Calculated properties

Q: What does r2SCAN meta-GGA give for Cd₂PbSeTe₂ (Cm, monoclinic)?
A: The lattice parameter along the a axis is 15.44 angstrom, the lattice parameter b is 4.541 angstrom, the c-axis lattice parameter is 6.646 angstrom, the ρ is 5.825 g/cm^3, the nearest-neighbor distance averaged over all atoms is 2.786 angstrom and the lattice parameter β (conventional cell) is 110.4 °.

Task: estimate the r2SCAN meta-GGA result for Sc3BiAs (P4/nmm).
Answer: shear modulus μ 46 GPa and E 114 GPa

Task: estimate the r2SCAN meta-GGA result for Np₂PdLi₃S₆ (C2/m, monoclinic).
Answer: E_above_hull 90 meV atom⁻¹, E_coh per atom 4.44 eV per atom and ρ 5.56 g/cm^3

Q: What does r2SCAN meta-GGA give for PdBaN (P4₂/mmc, tetragonal)?
A: The 5d-projected local density of states at the Fermi level per eV per barium atom is 0.19, the 4d-projected local density of states at the Fermi level per eV per palladium atom is 0.46 and the 2p-projected local density of states at the Fermi level per eV per nitrogen atom is 0.55.

Q: What does r²SCAN with HSE06 band edges give for a vacancy on the oxygen sublattice (V(O)) in Zn₄Cu₂Sr₉O₁₄ (C2/m, monoclinic) (Wyckoff site 4i, x = 0.08, y = 0, z = 0.59)?
A: The number of singly occupied orbitals in the +2 charge state is 0.00, the number of singly occupied orbitals in the +1 charge state is 1, the number of singly occupied orbitals in the 0 charge state is 0.00 and the number of singly occupied orbitals in the -1 charge state is 1.

Q: What does DFT (PBEsol) give for a neutral He interstitial in Pd9Ag2Sn (P4/mmm) (24-atom cell)?
A: The DOS within ~0.4 eV of EF is 0.828 states/eV per atom.

Q: What does r2SCAN meta-GGA give for AlZn₂Ba (Cmcm, orthorhombic)?
A: The volume is 24.6 Å³/atom.

Q: What does HSE06 hybrid DFT give for arsenic incorporated on the sulfur sublattice (As(S)) (next to 2 Cu and 2 Fe) in Fe₂CuS₃ (Pnma, orthorhombic) (1 of 12 replaced) (remark: doubtful: it relaxed to a cell whose proportions differ from the given one's by over 8%)?
A: The DOS within ~0.4 eV of EF is 0.281 states/eV per atom.

Q: What does r²SCAN+rVV10 and r²SCAN give for MgCaBaSb₂ (Cmc2₁, orthorhombic)?
A: The C44 is 18.3 GPa, the C55 is 26.8 GPa and the C66 is 38.5 GPa.

Task: estimate the r²SCAN+rVV10 shifted to the HSE06 gap result for BiBr₂Cl (C2/m, monoclinic).
Answer: energy at which direct absorption first reaches 1 per micrometre 3.75 eV, calculated absorption edge offset above Eg 0.15 eV, energy at which direct absorption first reaches 10 per micrometre 4.14 eV, direct contribution to the absorption coefficient at 589 nm 0.00 per μm and ideal solar conversion efficiency of a 0.5 micron thick PV cell without phonon-assisted absorption 0.4 %

Q: What does r2SCAN meta-GGA give for indium-vacancy-assisted migration of indium-site silicon in zinc-blende InP (F-43m, cubic) (charge state -2)?
A: The migration barrier for 3D diffusion is 2.96 eV and the highest solute-jump saddle-point energy Esp is 2.96 eV.

Task: estimate the r²SCAN+rVV10 result for PdO₂ (P6₃mc, hexagonal) (300 K).
Answer: third- to second-order force ratio F3/F2 in percent at classical thermal displacements 12, four-phonon percentage of the total scattering rate of heat-carrying phonons 7 and tunnelling contribution as a percentage of thermal conductivity 0.00

Task: estimate the r2SCAN meta-GGA result for Y2ZrP3 (I4/mmm).
Answer: CIE 1976 lightness 65, color coordinate a* -2, b* -4 and CIELAB chroma C* 4

Q: What does r²SCAN+rVV10 give for ZrSm₃Rb₃Se₈ (R-3m, rhombohedral)?
A: The shortest Zr–Se bond length is 2.74 angstrom, the shortest Sm–Se bond length is 2.90 angstrom and the shortest Rb–Se bond length is 3.40 angstrom.

Task: estimate the r2SCAN meta-GGA result for ZnO (P3m1, trigonal).
Answer: electron polaron coupling constant α 0.709, polaron binding energy E_pol (electron) 50 meV, electron polaron effective mass 0.22 mₑ, Fröhlich coupling constant α for holes 2.13 and hole-polaron binding energy Eb 152 meV

Q: What does r2SCAN meta-GGA give for CuCaBaF₇ (P2₁/c, monoclinic)?
A: The C46 is -7.4 GPa.

Task: estimate the r2SCAN meta-GGA result for CuTeF₆ (P-1, triclinic).
Answer: splitting between the top valence band and the next same-spin band 0.42 eV

Task: estimate the PBEsol+D3 result for MgSrSb (I4/mmm, tetragonal).
Answer: wavenumber of the lowest-lying optical phonon at the Brillouin zone centre (negative if imaginary) 62.86 cm^-1

Q: What does r2SCAN meta-GGA give for ZnBa₂SbP (P2₁/m, monoclinic)?
A: The Frohlich parameter (hole) is 0.87 and the dimensionless Fröhlich coupling strength for conduction electrons is 1.1.

Q: What does rigid-ion Morse (force field) give for 2H-ScCuO2 (P63/mmc)?
A: The volume is 12.7 Å³/atom.
In the lab, it shows a volume of 12.78 Å³/atom (11 K, diffraction).

Q: What does r2SCAN meta-GGA give for TaN (I4₁md, tetragonal)?
A: The root mean square atomic displacement (Ta, ∥ c, 298 K) is 0.037 angstrom, the r.m.s. amplitude of thermal vibration of Ta transverse to the c-axis at T = 298 K is 0.037 angstrom, the root mean square atomic displacement (N, ∥ c, 298 K) is 0.055 angstrom and the r.m.s. amplitude of thermal vibration of N transverse to the c-axis at T = 298 K is 0.054 angstrom.

Q: What does r²SCAN+rVV10 give for a neutral vacancy on the cadmium sublattice (V(Cd)) in BiAlCdTe (R3m, rhombohedral) (μ_Cd at the Cd-rich limit)?
A: The unrelaxed formation energy E_f is 2.34 eV and the change in net magnetisation is 0.0 μB.

Task: estimate the r2SCAN meta-GGA result for AgMg₃Sr (P2₁/m, monoclinic).
Answer: volume 26.1 Å³/atom

Q: What does r²SCAN+rVV10 give for EuLiFr₂Cl₆ (Fm-3m, cubic)?
A: The CBM effective mass is 5.50 mₑ.